{"formula": "NiPd₄Cu₅", "sg": "P4/mmm", "xc": "r²SCAN", "magnetisation [T]": 0.067, "spin polarisation at Fermi level [%]": -50}
{"formula": "Sr₂Cu₂Cl₇", "sg": "C2/m", "xc": "r2SCAN+rVV10", "magnetisation [T]": 0.037}
{"formula": "MnVTe4", "sg": "P2/m", "xc": "r2SCAN+rVV10", "magnetisation [T]": 0.33, "spin polarisation at Fermi level [%]": 42}
{"formula": "NH₄CuPO₄·H₂O", "sg": "P2₁/c", "xc": "r2SCAN+U+rVV10", "magnetisation [T]": 0.050}
{"formula": "Ti₂FeRh₅B₂", "sg": "P4/mbm", "xc": "r²SCAN", "magnetisation [T]": 0.35, "spin polarisation at Fermi level [%]": -50, "measured": "saturation moment per atom 0.23 μB (5 K, at 7 T)"}
{"formula": "MnPdAu₂", "sg": "I-4m2", "xc": "r²SCAN", "magnetisation [T]": 0.82, "spin polarisation at Fermi level [%]": -7}
{"formula": "KCaUCl₆", "sg": "P-31c", "xc": "r2SCAN+U", "magnetisation [T]": 0.12}
{"formula": "Ni₂Fe₃Ti(PO₄)₆", "sg": "R3", "xc": "r2SCAN+U", "magnetisation [T]": 0.50, "spin polarisation at Fermi level [%]": 50}
{"formula": "FeNi₂", "sg": "C2/m", "xc": "r²SCAN", "magnetisation [T]": 1.53, "spin polarisation at Fermi level [%]": -65, "measured": "FeNi2 (alloy, Fm-3m): saturation moment per atom 1.444 μB (2 K, SQUID)"}
{"formula": "KLiTcF₆", "sg": "P-31c", "xc": "r²SCAN", "magnetisation [T]": 0.25}
{"formula": "AmOBr", "sg": "P4/nmm", "xc": "r2SCAN+rVV10", "magnetisation [T]": 1.13, "spin polarisation at Fermi level [%]": 100}
{"formula": "Rb₂Na(O₂)₄", "sg": "C2/m", "xc": "r²SCAN", "magnetisation [T]": 0.31, "spin polarisation at Fermi level [%]": -100}
{"formula": "K₂BrF₈", "sg": "C2/m", "xc": "r²SCAN", "magnetisation [T]": 0.059}
{"formula": "PbBi₂NpO₈", "sg": "Cmmm", "xc": "r²SCAN", "magnetisation [T]": 0.036, "spin polarisation at Fermi level [%]": -22}
{"formula": "YMn₆As₄", "sg": "P-6m2", "xc": "r²SCAN", "magnetisation [T]": 0.048, "spin polarisation at Fermi level [%]": 7}
{"formula": "FeNi₃", "sg": "Cmmm", "xc": "r²SCAN", "magnetisation [T]": 1.38, "spin polarisation at Fermi level [%]": -66, "measured": "FeNi3 (fcc): saturation magnetisation 1.265 T (300 K)"}
{"formula": "GdYb₃V₄O₁₆", "sg": "C222", "xc": "r²SCAN", "magnetisation [T]": 0.37}
{"formula": "BaMg₂IrIn", "sg": "P4/mmm", "xc": "r²SCAN", "magnetisation [T]": 0.019, "spin polarisation at Fermi level [%]": 32}
{"formula": "HfCoSi", "sg": "Pnma", "xc": "r²SCAN", "magnetisation [T]": 0.22, "spin polarisation at Fermi level [%]": 16}
{"formula": "Ba₂MgOsO₆", "sg": "Fm-3m", "xc": "r²SCAN", "magnetisation [T]": 0.18, "spin polarisation at Fermi level [%]": 100}
{"formula": "Fe4AlGe", "sg": "Pmc21", "xc": "r²SCAN", "magnetisation [T]": 1.53, "spin polarisation at Fermi level [%]": -30}
{"formula": "Ba2CaCr2F14", "sg": "P2/c", "xc": "r2SCAN+U", "magnetisation [T]": 0.16}
{"formula": "Fr2RbPuCl6", "sg": "Fm-3m", "xc": "r2SCAN+rVV10", "magnetisation [T]": 0.15}
{"formula": "Ni6PdCu5", "sg": "Immm", "xc": "r²SCAN", "magnetisation [T]": 0.28, "spin polarisation at Fermi level [%]": -65}